Compound  Space group  System  Theory  Result  experiment
ordered Hf0.8Ti0.2S1.2Se0.8  P3m1  uniaxially strained by +0.5% along [1-100]  HSE06+D3(BJ)  computed minimum vertical band gap 0.964 eV; E_strained − E_unstrained 0.235 meV/atom; uniaxial tensile stress (negative in compression) 0.700 GPa  -
LiAlI4  I-4  -1.5% biaxial strain in the (100) plane  HSE06  computed minimum vertical band gap 4.951 eV; E_strained − E_unstrained 0.635 meV/atom; ⟨σ_∥⟩ (tension positive) -0.163 GPa  -
Ca6SeTe3S2  C2  -  HSE06  computed minimum vertical band gap 2.863 eV  -
post-perovskite MgGeO3  Cmcm  -  HSE06  computed minimum vertical band gap 4.819 eV  MgGeO3 (Pbca): optical gap 5.68 eV (polycrystal, 295 K, diffuse reflectance)
C10H6N4O4  Fmmm  at 1 GPa  r2SCAN+D3(BJ)  computed minimum vertical band gap 2.092 eV  -
Na2HPSe4  P1  lattice parameters set to Cu2HPSe4 values  PBEsol  computed minimum vertical band gap 1.473 eV  -
Mg3Sn2S2Te3  R3m  -  HSE06  computed minimum vertical band gap 1.066 eV  -
SO2  Aea2  external pressure of 2 GPa  HSE06+D3  computed minimum vertical band gap 4.992 eV; hole conductivity effective mass (directional harmonic mean) 1.609 m_e  -
HfSeS  P-3m1  -  HSE06+D3(BJ)  computed minimum vertical band gap 1.823 eV  -
Sc2Zn2O5  P-3m1  -  RS-DDH  computed minimum vertical band gap 4.568 eV  -
Pb7S3Se3Te  R3m  -  HSE06  computed minimum vertical band gap 0.817 eV  -
cubic KTaO3  -  initial structure: P4mm  HSE06  computed minimum vertical band gap 4.133 eV; polycrystalline shear modulus in the Voigt-Reuss-Hill approximation 137.8 GPa; Hill Young's modulus E_H 340.2 GPa; elastic stiffness c11 469.6 GPa; elastic stiffness c12 85.58 GPa; elastic stiffness c44 110.0 GPa  smallest direct gap 4.35 eV (single crystal, spectroscopic ellipsometry), shear modulus 124 GPa, Young's modulus 316 GPa, C11 434.4 GPa (cubic perovskite, single crystal, Brillouin scattering), C12 102.7 GPa (cubic perovskite, single crystal, Brillouin scattering), C44 109 GPa (at room temperature)